Simulation summary

Within r2SCAN meta-GGA, Si$_3$C$_4$ in Pna2$_1$ is found to have a net moment of 0.0 μB per atom.

Within r2SCAN+rVV10 with HSE06 band edges, Au(111) [Fm$\bar{3}$m]/Tl$_2$O(0001) [R$\bar{3}$m], fit 2 (remark: this method failed a lab check: a barrier's change between two metals on one substrate) is found to have an electron barrier of -0.0933 eV and a hole barrier of 1.06 eV.

Within DFT (PBEsol), CsCl-type ScAg is found to have a lattice constant a of 3.383 Å, a density of 6.552 g/cm³, a mean distance to the nearest neighbour of 2.930 Å and a mean distance from Sc to its 8 nearest neighbours of 2.930 Å. As measured, it has a = 3.412 Å (experimental lattice constant quoted from earlier work).

ordered Hf$_{0.5}$Zr$_{0.5}$Au$_3$(102) in Pmm2 was studied in r2SCAN meta-GGA, where its surface energy equals 1.4 J/m².

Within PET-MAD-S 1.6 (machine-learned potential), Cu$_2$Al$_2$S$_3$Te in C2 (+1.5% isotropic strain within the (100) plane) is found to have an energy relative to the unstrained cell of 2.229 meV/atom and a mean in-plane stress, positive in tension of 1.157 GPa.

Within r2SCAN+SOC, electrons in Ba3Ta2O8 in R-3m is found to have a highest power factor over relaxation time (with a coefficient of at least 100 microvolt per K, 900 K) of 13 ×10¹⁰ W/(m K² s).

A V$_{\mathrm{Ti}}$ center in Ti$_2$SnO$_6$ in P$\bar{3}$1m (in the growth environment that most promotes this defect) was studied in r2SCAN with HSE06 band edges (remark: further charges may be stable), where its formation energy with Fermi level at valence band top (charge -4) equals 12.55 eV.

Within HSE06 hybrid DFT, Ta$_5$V$_5$Ru$_2$ in Pmma (superlattice period 2 + 2) is found to have a volume of 15 Å³ per atom.

Ti5Ga3Al in P63/mcm was studied in r2SCAN meta-GGA, where its states at the Fermi level equals 0.62 per eV per atom.

A P$_{\mathrm{Si}}$ center in GeSiS$_3$ in P2$_1$/c was studied in r2SCAN+rVV10 with HSE06 band edges, where its emission width at 300 K (electron capture at charge 0) equals 0.58 eV.

Within r2SCAN+rVV10, a self-trapped electron in Cu2HgSiTe3Se in Cm (remark: no self-trapped carrier was found) is found to have a trapping energy of 0.00 eV.

MgCu2Ag in Pmmn was studied in r2SCAN meta-GGA, where its states at the Fermi level per eV per atom of its element (Cu 3d) equals 0.067 and its states at the Fermi level per eV per atom of its element (Ag 4d) equals 0.036.